Simulation summary

When C₁₅H₁₁Br₂CuN₂O in P1̄ is calculated with r²SCAN+rVV10, the electric field gradient V_zz at Cu is -4.83 ×10²¹ V/m², the η_Q(Cu) is 0.47, the magnitude of e²qQ/h at the Cu site is 25.7 MHz, the highest pure quadrupole resonance frequency of copper is 13.3 MHz, the electric field gradient V_zz at O is -12.9 ×10²¹ V/m² and the η_Q(O) is 0.28. We ran r²SCAN+U on FeO₆WZn₂ in P1 and found that its Fe-projected spin moment magnitude from a calculation with spin-orbit coupling is 3.40 Bohr magnetons. When Co₃Fe₃Pd₂ in P4mm is calculated with EAM (force field), the Hill-averaged shear modulus G_H is 52.77 GPa, the Young's modulus E in the Hill approximation is 144.4 GPa, the single-crystal elastic constant C11 is 222.4 GPa, the single-crystal elastic constant C12 is 155.8 GPa, the single-crystal elastic constant C13 is 173.2 GPa and the single-crystal elastic constant C33 is 192.4 GPa. We ran r2SCAN meta-GGA on As₂SiZr in Pm and found that its compression modulus is 108 GPa. When Cs₂F₄O₂Pu in C2/m is calculated with r2SCAN meta-GGA, the energy separation to the next valence band of the same spin is 0.32 eV and the magnitude of the VBM offset between spin channels is 0.87 eV. When BiS₄Sc₆ in Cmcm is calculated with r2SCAN meta-GGA, the interband imaginary permittivity ε″ at 0.5 eV is 78, the interband imaginary permittivity ε″ at 0.75 eV is 50, the interband imaginary permittivity ε″ at 1 eV is 31, the interband imaginary permittivity ε″ at 1.25 eV is 26, the interband imaginary permittivity ε″ at 1.5 eV is 21 and the interband imaginary permittivity ε″ at 2 eV is 8.2. We ran r2SCAN meta-GGA on GaO₆SbZn₂ in R3 (at a temperature of 600 K) and found that its cutoff frequency for 50% of the phonon heat transport is 64 1/cm and its cutoff frequency for 90% of the phonon heat transport is 211 1/cm. When AgIn₂ in P4/mmm is calculated with r2SCAN meta-GGA (remark: doubtful), the mean Fermi speed is 11.48 10⁵ m/s. In the lab, MnNi6O8 (Fm-3m) shows a volume of 9.60 Å³/atom (diffraction). When murdochite-type MnNi₆O₈ in Fm3̄m is calculated with r²SCAN+U, the atomic volume is 10 Å³ per atom. When EuKO₈Se₂ in P1̄ is calculated with HSE06 hybrid DFT, the theoretical band gap is 3.1 eV. When MnTaS4 in P2/m is calculated with r²SCAN+rVV10, the ω_p is 2.36 eV, the RMS Fermi velocity is 3.82 ×10⁵ m/s, the interconnect figure of merit ρλ is 36.3 ×10⁻¹⁶ Ω m², the minimum plasma energy ħω_p is 1.16 eV, the largest principal plasma frequency is 3.22 eV and the figure of merit ρλ along the optimal transport axis is 21.2 ×10⁻¹⁶ Ω m². When Ba₃Cu₁₁ in Immm is calculated with r2SCAN meta-GGA, the 450 nm reflectance is 50 %, the 550 nm reflectance is 56 %, the 633 nm reflectance is 58 % and the 650 nm reflectance is 59 %. We ran r²SCAN+rVV10 on glassy Al₀.₄₃Ti₀.₃₆Hf₀.₂₁O₁.₇₈ (remark: a learned potential made the glass) and found that its site-averaged Al Born charge is 3.10 e, its site-averaged Hf Born charge is 5.03 e, its site-averaged O Born charge is -2.27 e and its site-averaged Ti Born charge is 4.70 e. We ran MS-PBEl on Al₄Mn₃ in I4/mmm and found that its mean density of states in a window of roughly ±0.4 eV centred on E_F is 0.575 states/eV per atom, its spin polarization around the Fermi energy is -33.82 % and its maximum local spin moment is 1.040 Bohr magnetons. We ran r2SCAN meta-GGA on BeS₅Sr₂U in Cmc2₁ and found that its electric field gradient V_zz at Be is -0.42 ×10²¹ V/m², its η_Q(Be) is 0.23, its magnitude of e²qQ/h at the Be site is 0.543 MHz and its highest pure quadrupole resonance frequency of beryllium is 0.274 MHz. When the Ge₇Sn–amorphous Ta₂O₅ interface is calculated with dielectric-dependent PBE0 (remark: a learned potential made the glass; this method failed its lab check), the theoretical electronic band gap of the insulating layer is 5.679 eV. We ran r2SCAN meta-GGA on Cu₄Ni₂P₆Sr₃ in Immm and found that its dip position in the reflection spectrum is 500 nm and its R at the reflectance dip is 28 %. We ran r2SCAN meta-GGA on In₄RhY₅ in P4/mmm and found that its net magnetic moment μ is 0.0 μ_B/atom. When C₂H₂BF₃IN in P2₁/c is calculated with r²SCAN+rVV10, the hole effective mass along the b axis is 1.6 m0 and the effective mass of holes in the c direction is 9.9 m0. When Ag₅BiSe₅ in C2/m is calculated with HSE06 hybrid DFT, the theoretical fundamental gap including spin–orbit effects is 0.00 eV. We ran r²SCAN+rVV10 on Ge4As2Te7 in R-3m and found that its density of states effective mass for electrons is 1.1 m0, its effective density of states in the conduction band at room temperature is 2.9e+19 cm^-3, its ΔE to next CB is 0.00 eV, its m_h* is 0.13 m0, its hole density-of-states effective mass is 0.19 m0 and its effective DOS N_v (T = 300 K) is 2e+18 cm^-3. We ran HSE06 hybrid DFT on CuLi₂NbS₄ in Pmn2₁ and found that its theoretical smallest valence-to-conduction band separation at the same k-point is 2.45 eV and its theoretical fundamental gap including spin–orbit effects is 2.42 eV. We ran vdW-DF3-opt1 on Al₂InY₅ in Fmmm and found that its mean density of states in a window of roughly ±0.4 eV centred on E_F is 1.161 states/eV per atom. We ran r2SCAN meta-GGA on As₂MnO₂Sr₂Zn₂ in I4/mmm and found that its volume dependence of the magnetic moment, ∂ln m/∂ln V is 0.14 and its bulk modulus (K) is 68.6 GPa.